Simulation summary

tetragonal La2MgPd3Al4 (P-4m2); DFT-r2SCAN; ρλ product along the least favorable axis 34.8 ×10⁻¹⁶ Ω m²
skutterudite cobalt triantimonide, at a pressure of 1.5 GPa; DFT-r2SCAN; softest optical mode frequency at q = 0 (negative if unstable) 82.70 cm⁻¹; directionally averaged lattice thermal conductivity κ_L at room temperature 13.56 W/mK; average κ_L at room temperature (isotopically pure) 13.73 W/mK [experimental value: CoSb3 (skutterudite, Im-3) at ambient pressure: thermal conductivity = 10 W/(m K) (approximate)]
film of CaCN2(01-12) on cubic GeTe(110); r2SCAN+rVV10; interface separation energy 0.35 J/m2; shortest distance across the interface 2.17 Å; interface dipole (ID) -0.79 eV
cubic ScHf6N8 (Fm-3m); Eliashberg theory (on r2SCAN's linear response, with PBEsol's spin-orbit correction); r2SCAN electronic specific heat coefficient γ, including any spin-orbit correction 6.60 mJ/(mol K²); anisotropic Eliashberg Tc with the r2SCAN functional (incl. SOC correction, if any) 1.2 K; λ_e-ph 0.41; superconducting T_c within the isotropic approximation to Eliashberg theory 0.6 K; intrinsic London penetration depth from r²SCAN, with any correction for spin-orbit coupling 43 nm; intrinsic coherence length ξ_0 (r²SCAN, SOC-corrected where applicable) 1540 nm
tetragonal Sc2Ru5InSi2 (P4/mbm); DFT-r2SCAN; mean imaginary part of the interband dielectric function from 800 to 2500 nm 22
rhombohedral CaNi2Ga (R-3m); DFT-r2SCAN; calculated E_g 0.00 eV
monoclinic Mn3O5F (C2/m); r2SCAN+U; formation energy from the elements -1.98 eV per atom
tetragonal ThOTe (thorium oxytelluride) (P4/nmm); r2SCAN0 (remark: it relaxed far from the starting structure); a 4.025 Å; c 8.981 Å [experimental value: a = 4.11, c = 7.52 Å]